Laboratory data

[lab-measured] TlMnCl3 (G0, cubic perovskite, Pm-3m, Z = 1, 297 K): unit cell volume = 126.9 Å³, or 25.38 Å³ per atom
[lab-measured] RuS2 (pyrite, Pa-3, 12 atoms per cell, 298 K, X-ray diffraction): unit cell volume = 175.6 Å³, or 14.63 Å³ per atom
[lab-measured] SiO2 (quartz, P3121, Z = 3): unit cell volume = 112.6 Å³, or 12.51 Å³ per atom
[lab-measured] CsMnCl3 (R3m, hexagonal axes, 45 atoms per cell, diffraction): unit cell volume = 1265 Å³, or 28.11 Å³ per atom
[lab-measured] Cs2SeO4 (Pnma, 28 atoms per cell, diffraction): unit cell volume = 607.8 Å³, or 21.71 Å³ per atom
[lab-measured] Na4IrO4 (tetragonal, I4/m, 18 atoms per cell, 300 K, powder XRD): unit cell volume = 243.9 Å³, or 13.55 Å³ per atom
[lab-measured] Hg3H4S2O11 (C2/c, 80 atoms per cell, diffraction): unit cell volume = 912.9 Å³, or 11.41 Å³ per atom
[lab-measured] LuRhSn (Fe2P type, P-62m, Z = 3, X-ray diffraction): unit cell volume = 179 Å³, or 19.89 Å³ per atom
[lab-measured] CuGaTe2 (chalcopyrite, I-42d, 16 atoms per cell): unit cell volume = 427.9 Å³, or 26.74 Å³ per atom
[lab-measured] Pb2Bi2Te5 (P-3m1, Z = 1): unit cell volume = 302.2 Å³, or 33.57 Å³ per atom
[lab-measured] MnS (rock salt, Fm-3m, 8 atoms per cell, 299 K): unit cell volume = 142.3 Å³, or 17.79 Å³ per atom
[lab-measured] UI4O15 (Pbcn, Z = 4, 193 K, diffraction): unit cell volume = 1334 Å³, or 16.68 Å³ per atom
[lab-measured] Na3NbO4 (C2/m, 64 atoms per cell, 20 K, diffraction): unit cell volume = 778.2 Å³, or 12.16 Å³ per atom
[lab-measured] Ge2Mo (Pnma, 12 atoms per cell, diffraction): unit cell volume = 187.9 Å³, or 15.65 Å³ per atom
[lab-measured] Ho2Ti3Si4 (P41212, Z = 4, diffraction): unit cell volume = 621.5 Å³, or 17.26 Å³ per atom
[lab-measured] UAl3 (Pm-3m, Z = 1): unit cell volume = 76.98 Å³, or 19.25 Å³ per atom